Computed values

Within vdW-DF3-opt2, Ba-I is found to have a stiffness matrix element C33 of 12.9 GPa, a stiffness matrix element C44 of 11.1 GPa and a stiffness matrix element C66 of 11.1 GPa. Experimentally, it has a C44 of 9.5 GPa (300 K, inelastic neutron scattering).

triclinic BeSc6Br10 (space group P-1, #2) was studied in HSE06 hybrid DFT, where its theoretical smallest direct band-gap energy Eg,dir equals 0.61 eV.

NaMgNpBr6 (space group P-31c) was studied in r2SCAN+rVV10, where its valence-band effective DOS at 300 K equals 9.5e+20 per cm³, its ΔE to next VB (same spin) equals 0.00 eV and its energy separation between the spin-up and spin-down valence-band maxima equals 1.77 eV.

Within r2SCAN meta-GGA, tetragonal Cr3B2 (space group P4/mbm, #127) (NSP calculation) is found to have a bulk modulus B of 320 GPa.

Na8I3Br4 (space group C2/m) was studied in r2SCAN+rVV10, where its enthalpy of formation equals -1.47 eV per atom.

Within DFT-LDA, monoclinic Cr2Cu2SbS6 (space group C2/m, #12) (uud spin arrangement) is found to have a magnetic moment per atom of 0.13 Bohr magnetons per atom.

cubic PtS2 (space group Fd-3m, #227) was studied in r2SCAN meta-GGA, where its electric field gradient (EFG) Vzz at sulfur nuclei equals -6.41 ×10²¹ V/m², its EFG asymmetry parameter η at the S site equals 0.00, its absolute value of the nuclear quadrupole coupling constant of sulfur equals 10.8 MHz and its highest ν_NQR(S) equals 5.38 MHz.

tetragonal Li2CaHfF8 (space group I-4, #82) (at a temperature of 600 K) was studied in r2SCAN meta-GGA, where its 50% quantile of the κL-weighted phonon frequency distribution equals 50 1/cm and its 90% quantile of the κL-weighted phonon frequency distribution equals 180 1/cm.

tetragonal Fe4Co5 (space group I4/mmm, #139) was studied in r2SCAN meta-GGA (remark: doubtful: it relaxed to a cell whose proportions differ from the given one's by over 8%), where its magnetic moment per atom equals 2.26 Bohr magnetons per atom.

triclinic Y3BiO7 (space group P-1, #2) was studied in r2SCAN meta-GGA, where its Y rms displacement from equilibrium along a, ⟨u_a²⟩^(1/2), at 298 K equals 0.065 Å, its rms displacement u_rms of Y along [010] at T = 298 K equals 0.066 Å, its root-mean-square displacement of yttrium along the c axis at 298 K equals 0.073 Å, its Bi rms displacement from equilibrium along a, ⟨u_a²⟩^(1/2), at 298 K equals 0.052 Å, its rms displacement u_rms of Bi along [010] at T = 298 K equals 0.057 Å and its root-mean-square displacement of bismuth along the c axis at 298 K equals 0.056 Å.

rhombohedral Co2PdSn4 (space group R-3m, #166) was studied in DFT-LDA, where its enthalpy of formation equals -0.26 eV per atom.

orthorhombic ordered Sn0.25Ge0.75Te (space group Pmn21, #31) was studied in HSE06 hybrid DFT, where its theoretical VBM–CBM gap equals 0.74 eV.

Within r2SCAN+rVV10, monoclinic RbTl2NbBr8 (space group P2/m, #10) is found to have an electric field gradient (EFG) Vzz at niobium nuclei of -4.90 ×10²¹ V/m², an EFG asymmetry parameter η at the Nb site of 0.06, an absolute value of the nuclear quadrupole coupling constant of niobium of 37.9 MHz and a highest ν_NQR(Nb) of 6.32 MHz.

Within r2SCAN meta-GGA, ZnInAlS4 (space group I-4) is found to have an enthalpy of formation of -1.03 eV per atom.

Within Boltzmann equation in the hybrid HSE06, Sr2CuTeO6 (space group I4/m) is found to have a κC/(κP + κC) at 300 K (phonon BTE, HSE06) of 18.80 % and a mean phonon Γ/ω (HSE06, 300 K) of 5.4 %.

PtCu (space group C2) (-3.6% biaxial strain in the (100) plane, other dimensions held) was studied in r2SCAN meta-GGA, where its average nearest-neighbor distance equals 2.537 Å, its minimum first-shell distance around Cu equals 2.524 Å and its longest Cu bond length in the first coordination shell equals 2.708 Å.

The (110) surface of HfTiTaPd (space group P4mm) (6.8 Å film) was studied in HISS, where its workfunction equals 4.18 eV.

cubic Rb2TeBr6 was studied in PBEsol+D3(BJ), where its conduction-band effective mass equals 0.28 m0.

orthorhombic Zr6MoCo5 (space group Cmmm, #65) was studied in r2SCAN meta-GGA, where its avg. Bader charge (Zr) equals 1.30 e, its avg. Bader charge (Mo) equals -1.37 e and its avg. Bader charge (Co) equals -1.29 e.

Within r2SCAN+rVV10, Fm-3m Rh2P(111) on C2/c GdNbO4(22-1) is found to have a closest atomic contact across the interface of 2.17 Å and an interface dipole Δ of 0.476 eV.

121Sb Mössbauer spectroscopy of double perovskite Ca2InSbO6 was studied in r2SCAN meta-GGA, where its Sb IS vs. InSb equals 8.25 mm/s, its eQV_zz(Sb) equals 0.62 mm/s, its electric field gradient (EFG) Vzz at antimony nuclei equals -1.41 ×10²¹ V/m² and its EFG asymmetry parameter η at the Sb site equals 0.88.

Si-H glass (27 at.% H, balance Si, 2.068 g/cc) was studied in r2SCAN+rVV10 (remark: a learned potential made the glass), where its Cahill–Pohl κ_min at 300 K equals 1.0 W/(m·K), its high-temperature limit of the Cahill-Pohl minimum thermal conductivity equals 1.2 W/(m·K), its longitudinal sound velocity equals 6.68 km s⁻¹ and its transverse elastic wave velocity equals 3.81 km s⁻¹.

Within DFT-LDA, a Ni-for-Hf substitution in AlB2-type HfB2 (space group P6/mmm, #191) (1/8 substitution) is found to have a D(E) averaged from about 0.4 eV below to about 0.4 eV above EF of 0.202 states/eV per atom.

Within HSE06 hybrid DFT, an O-for-S substitution in orthorhombic Ga2S3 (space group Imm2, #44) (Wyckoff position 2a (0, 0, 0.24)) is found to have a (+1/0) level relative to the valence band maximum of 0.14 eV and a donor ionization energy (+1/0) of 2.44 eV.

Within r2SCAN+rVV10, C6H5NO7PbS (space group P-1) is found to have a second-order elastic constant C45 of -2.4 GPa, a second-order elastic constant C46 of -1.1 GPa and a second-order elastic constant C56 of -1.7 GPa.

Within r2SCAN meta-GGA, BaMgIrAl2 (space group P4/mmm) is found to have a minimum iridium–aluminum bond distance d_min of 2.41 Å, a minimum magnesium–iridium bond distance d_min of 2.55 Å and a minimum barium–magnesium bond distance d_min of 3.41 Å.

Within M06-2X, trigonal In4P2AsSb (space group P3m1, #156) is found to have a theoretical lowest direct band-gap energy E_dir of 2.253 eV.

Within r2SCAN meta-GGA, trigonal ordered MgSe0.5S0.5 (space group P3m1, #156) is found to have a phonon cut-off frequency ν_max of 396 1/cm, a frequency of the highest longitudinal optical (LO) mode at the Γ point of 396 1/cm, an average phonon frequency of 218 1/cm, a Debye temperature from the mean phonon frequency of 419 K, a width of the largest phonon bandgap of 24 1/cm and an energy of zero-point lattice vibrations of 40.6 meV/atom.

Within r2SCAN+SOC, hole transport in monoclinic Cu2CdSiSe3S (space group Cm, #8) (remark: The undoped crystal's own electrons and holes change the coefficient by 10 μV/K or more up to 10¹⁸ per cm³ at 900 K, and the second set's often at heavier doping and lower temperature too. Those values hang on the gap, and on giving electrons and holes the same relaxation time. r2SCAN usually makes a gap too narrow. HSE06 gives these bands a gap of 1.64 eV) is found to have a S (300 K, doping 1e+18 cm⁻³) of 572 uV/K, a S (300 K, doping 1e+19 cm⁻³) of 377 uV/K, a S (300 K, doping 1e+20 cm⁻³) of 204 uV/K and a S (300 K, doping 1e+21 cm⁻³) of 90 uV/K.

Within r2SCAN+rVV10 and r2SCAN, HfS3 (space group P21/m) is found to have a frequency of the most intense Raman mode of 531 1/cm, an area fraction of the most intense Raman line in per cent of 61, an absolute Raman efficiency of the dominant peak of 5400 ×10⁻⁹ per cm per sr, a spectrally integrated Raman efficiency (all bands) of 8800 ×10⁻⁹ per cm per sr and an average electronic contribution to the dielectric constant of 6.80.

Within r2SCAN meta-GGA, trigonal Eu2MgH6 (space group P-3m1, #164) is found to have a valence-band effective DOS at 300 K of 8.9e+19 per cm³, a ΔE to next VB (same spin) of 0.06 eV and an energy separation between the spin-up and spin-down valence-band maxima of 2.51 eV.

tetragonal ordered Pt3In0.5Ga0.5 (space group P4/mmm, #123) was studied in r2SCAN meta-GGA, where its plasma frequency ωp equals 4.37 eV, its Fermi velocity vF (rms) equals 3.87 ×10⁵ m/s, its ρλ equals 10.7 ×10⁻¹⁶ Ω m², its minimum plasma frequency equals 4.20 eV, its ωp,max equals 4.45 eV and its resistivity–mean free path product along the best axis equals 10.4 ×10⁻¹⁶ Ω m².